Calculations on Ta2WRu (P4/mmm) with DFT-r2SCAN yield a phonon-limited resistivity at 300 K of 11.5 μΩ cm. Calculations on CaPb (P4/mmm) with DFT-PBEsol yield a phonon-limited resistivity at 300 K of 15.8 μΩ cm. Calculations on Co2AlSi3 (P-4m2, no. 115) with DFT-PBEsol yield a phonon-limited resistivity at 300 K of 18.2 μΩ cm. With DFT-r2SCAN, we obtain for RuAl (P-6m2) a phonon-limited resistivity at 300 K of 3.9 μΩ cm. In the lab, RuAl (Pm-3m) shows a resistivity of 14.3 μΩ cm (polycrystal, 300 K, van der Pauw). Calculations on face-centered cubic palladium (uniaxial [001] strain of +1.2%) with DFT-r2SCAN yield a phonon-limited resistivity at 300 K of 9.7 μΩ cm. Experiment gives unstrained Pd (Fm-3m) a resistivity of 10.8 μΩ cm (293 K). Calculations on Ta3Al5 (P4/mmm, no. 123) with DFT-PBEsol yield a phonon-limited resistivity at 300 K of 43.2 μΩ cm. Calculations on hexagonal close-packed calcium metal (initially HCP) with DFT-PBEsol (remark: doubtful) yield a phonon-limited resistivity at 300 K of 8.9 μΩ cm. Experiment gives Ca (fcc, Fm-3m) a resistivity of 3.43 μΩ cm. Calculations on ScSbTe (P4/nmm, no. 129) with DFT-PBEsol yield a phonon-limited resistivity at 300 K of 22.8 μΩ cm. With DFT-r2SCAN, we obtain for D019 Ni3Sn a phonon-limited resistivity at 300 K of 11.5 μΩ cm. As measured, it has a resistivity of 6.5 μΩ cm (single crystal, 300 K, resistivity with current along c).